First-principles data

r2SCAN+rVV10 predicts that CuAsS in Imm2, orthorhombic has an E_f of -0.17 eV per atom. Experiment gives CuAsS (Pnma) a formation enthalpy of -0.2215 eV/atom (298 K, EMF with Cu+ solid electrolyte). r2SCAN predicts that MnTiSe₂ in P6̄m2, hexagonal has an E_f of -0.97 eV per atom. r2SCAN predicts that Au6Hg5 in P63/mcm has an E_f of -0.01 eV per atom. r2SCAN+U predicts that AlW₃O₈ in P1̄, triclinic has an E_f of -2.28 eV per atom. rSCAN predicts that CsK₂I₃ in P3̄m1, trigonal has an E_f of -1.80 eV per atom. r2SCAN predicts that ScZr2O4N in Cmcm has an E_f of -3.34 eV per atom. r2SCAN predicts that SrNpIrO₆ in P3̄1c, trigonal has an E_f of -2.39 eV per atom. r2SCAN gives Ni₈AlSi₂ in R3̄c, rhombohedral an E_f of -0.41 eV per atom. r2SCAN gives V2RuAg in P4/mmm an E_f of -0.15 eV per atom. WC predicts that LiZrPtGa in F4̄3m, cubic (remark: doubtful: it includes the strain energy of another functional's geometry) has an E_f of -0.85 eV per atom. r2SCAN+U predicts that Na₂LiNi₃O₆ in P1̄, triclinic has an E_f of -1.39 eV per atom. r2SCAN gives LiCuSnS₃ in P2₁/m, monoclinic an E_f of -0.69 eV per atom. r2SCAN predicts that ordered In₀.₅Ga₀.₅As in P3m1, trigonal has an E_f of -0.38 eV per atom. r2SCAN predicts that RbKCdF₄ in I4mm, tetragonal has an E_f of -2.75 eV per atom. r2SCAN gives Au9ZnIn2 in P-1 an E_f of -0.10 eV per atom. r2SCAN gives Sc₃Zr₃FeSb₂ in P6̄2m, hexagonal an E_f of -0.56 eV per atom. r2SCAN gives Mg₃MnNi₂ in Fd3̄m, cubic an E_f of -0.17 eV per atom. HSE06 predicts that ordered NaTaSe₀.₅S₁.₅ in P3m1, trigonal (remark: doubtful: it includes the strain energy of another functional's geometry) has an E_f of -1.25 eV per atom. r2SCAN gives La(SO₄)Cl in P2₁/c, monoclinic an E_f of -2.44 eV per atom. PBEsol predicts that NaUS4 in R-3m has an E_f of -0.87 eV per atom. r2SCAN+rVV10 predicts that Hf₄C₃Sb₂ in P3̄m1, trigonal has an E_f of -0.91 eV per atom. r2SCAN gives Cs₃Tl₂InO₆ in C2/m, monoclinic an E_f of -1.24 eV per atom. r2SCAN+U+rVV10 predicts that CoHfF₆ in C2/m, monoclinic has an E_f of -3.34 eV per atom. r2SCAN+rVV10 gives K3Pa2PuSe6 in C2/m an E_f of -1.66 eV per atom.